Calculated properties

Si3Sb4 [P6_3/m, #176] was studied in r2SCAN meta-GGA, where its minimum optical phonon frequency ω_min at the Γ point (imaginary modes negative) equals -118.1 cm-1.
Within r²SCAN+D3(BJ), BiSbAlS4I [Cm, #8] is found to have a minimum optical phonon frequency ω_min at the Γ point (imaginary modes negative) of 44.99 cm-1.
CaAuAg [Imm2, #44] was studied in DFT (PBEsol), where its minimum optical phonon frequency ω_min at the Γ point (imaginary modes negative) equals 48.62 cm-1.
NaSrP [R-3m, #166] was studied in DFT (PBEsol), where its minimum optical phonon frequency ω_min at the Γ point (imaginary modes negative) equals 79.85 cm-1, its average lattice thermal conductivity at room temperature equals 2.522 W/(m K), its κL perpendicular to c at room temperature equals 2.768 W/(m K), its κL along the c axis at room temperature equals 2.031 W/(m K) and its isotropic average of the lattice thermal conductivity tensor at room temperature in the absence of isotopic disorder equals 2.525 W/(m K).
MnFe2Ni [I4/mmm, #139] was studied in r2SCAN meta-GGA (remark: doubtful: it relaxed to a cell whose proportions differ from the given one's by over 8%), where its minimum optical phonon frequency ω_min at the Γ point (imaginary modes negative) equals 174.5 cm-1.
ordered AuBr0.5I0.5 [P-42_1m, #113] (uniaxial strain ∥ [110]: -0.5%) was studied in HSE06+D3(BJ), where its minimum optical phonon frequency ω_min at the Γ point (imaginary modes negative) equals 23.51 cm-1.
Ga3PN2 [Cmc2_1, #36] (in the unit cell of Ga3AsN2) was studied in DFT (PBEsol), where its minimum optical phonon frequency ω_min at the Γ point (imaginary modes negative) equals 110.4 cm-1.
Within PET-OMat-S (machine-learned potential), OsCuC5N6O [I4mm, #107] is found to have a minimum optical phonon frequency ω_min at the Γ point (imaginary modes negative) of 35.75 cm-1.
A15 V3Au (+1.6% (110) biaxial strain, out-of-plane dimension fixed) was studied in r2SCAN meta-GGA, where its minimum optical phonon frequency ω_min at the Γ point (imaginary modes negative) equals 79.25 cm-1.
CaGaAlS4 [P4/nbm, #125] was studied in PET-MAD-S 1.6 (machine-learned potential), where its minimum optical phonon frequency ω_min at the Γ point (imaginary modes negative) equals 75.43 cm-1, its average lattice thermal conductivity at room temperature equals 2.566 W/(m K), its κL perpendicular to c at room temperature equals 1.614 W/(m K), its κL along the c axis at room temperature equals 4.470 W/(m K) and its isotropic average of the lattice thermal conductivity tensor at room temperature in the absence of isotopic disorder equals 2.584 W/(m K).
MgYSn2 [P4/mmm, #123] was studied in HISS, where its minimum optical phonon frequency ω_min at the Γ point (imaginary modes negative) equals 86.08 cm-1.
gamma-indium(II) selenide [R3m, #160] (+2.4% (0001) biaxial strain, out-of-plane dimension fixed) was studied in PET-OMat-S+D3(BJ) (machine-learned potential), where its minimum optical phonon frequency ω_min at the Γ point (imaginary modes negative) equals 40.31 cm-1.
Within r²SCAN+D3(BJ), Sb2SSeTe [P2_1/m, #11] is found to have a minimum optical phonon frequency ω_min at the Γ point (imaginary modes negative) of 27.39 cm-1.
Within DFT (PBEsol), AgScGeS4 [I-4, #82] is found to have a minimum optical phonon frequency ω_min at the Γ point (imaginary modes negative) of 43.86 cm-1, a direction-averaged optical dielectric constant of 6.438 and a long-wavelength index of refraction (isotropic average) of 2.537.
ZrNiCu4 [F-43m, #216] was studied in DFT (PBEsol), where its minimum optical phonon frequency ω_min at the Γ point (imaginary modes negative) equals 97.01 cm-1.
orthorhombic LaScO3 [Pnma] (+2.4% uniaxial strain along [010]) was studied in DFT (PBEsol), where its minimum optical phonon frequency ω_min at the Γ point (imaginary modes negative) equals 90.39 cm-1, its direction-averaged optical dielectric constant equals 5.067 and its long-wavelength index of refraction (isotropic average) equals 2.251. As measured, LaScO3 (Pnma) has a refractive index of 2.11 (film, ellipsometry at 400 nm).